Formula  Symmetry  System  Method  Remark  Result  observed
GaO  No. 92  300 K  r²SCAN  -  frequency below which heat is carried in 100 nm grains (50%) 70 cm-1; frequency below which heat is carried in 100 nm grains (90%) 213 cm-1  -
Pd4Pt2Ag  R-3m  -  r²SCAN  -  net moment 0.25 μB/atom  -
Al₅C₃N  No. 186  O_N center  DD-RSH-CAM  -  transition level above valence band (+1/0) 1.86 eV; transition level below conduction band (+1/0) 0.03 eV  -
CsNaLiTaS4  I-4  -  LDA  -  hole mass (harmonic mean over directions) 1.254 m_e; highest zone-centre vibration of the computed cell 441.1 cm⁻¹  -
Rb₃MnSc₃Te₈  No. 166  -  r2SCAN+rVV10  -  theoretical band gap with spin-orbit coupling 0.00 eV  -
CuAl2O4  Fd-3m  -  r2SCAN+rVV10  -  volume 9.3 Å³/atom  volume = 9.33 Å³/atom (diffraction)
MnNi₃S₄  No. 215  Cr_Mn center, 1 out of 4  PBEsol  -  density of states within about 0.4 eV of the Fermi level 0.672 states/eV per atom  -
Hf₂Nb₂TiC₅  No. 166  Zr_Hf center, 25% Zr doping  LDA  -  density of states within about 0.4 eV of the Fermi level 0.266 states/eV per atom  -
ML PtS₂/Ni (111) interface  -  -  r2SCAN+rVV10 with HSE06 band edges  this method failed a lab check: a barrier's change between two contacts, against spectra  electron barrier 1.23 eV; hole barrier 1.42 eV  -
YIrSbO  No. 129  -  r²SCAN  -  mean Bader basin volume (Y) 14.1 Å³; mean Bader basin volume (Ir) 21.4 Å³; mean Bader basin volume (Sb) 24.6 Å³; mean Bader basin volume (O) 13.4 Å³  -
CaMnP2O7  P-1  at 600 K  r2SCAN+U  -  lattice thermal conductivity within one 100 nm grain (a) 1.3 W/(m K); lattice thermal conductivity within one 100 nm grain (b) 1.6 W/(m K); lattice thermal conductivity within one 100 nm grain (c) 1.5 W/(m K)  -
LaSeS  P21/c  temperature: 300  HSE06  k-mesh untested  lattice thermal conductivity in its best direction at 300 K by the Boltzmann equation in HSE06 2.34 W/(m K); mean lattice thermal conductivity with one isotope of each element at 300 K by the Boltzmann equation in HSE06 2.23 W/(m K); lattice thermal conductivity along a at 300 K by the Boltzmann equation in HSE06 2.29 W/(m K); lattice thermal conductivity along b at 300 K by the Boltzmann equation in HSE06 2.24 W/(m K); lattice thermal conductivity along c at 300 K by the Boltzmann equation in HSE06 2.11 W/(m K)  -
K₃Na₉BiNb₃O₁₆  No. 160  (134̄1) surface plane  r²SCAN  -  surface energy 0.54 J/m2  -
RbMnP  No. 129  -  r2SCAN+rVV10  -  largest spin moment within a sphere 3.91 μB  ordered moment = 3.87 μB (powder, for Mn, 12.5 K, neutron diffraction)
NaP₂  No. 12  -  r²SCAN  without LO-TO splitting  top optical phonon 501 cm-1  -
Mo3WO12  P1  +3% biaxial strain in the (001) plane  PBEsol  without LO-TO splitting  top optical phonon 1029 cm-1  -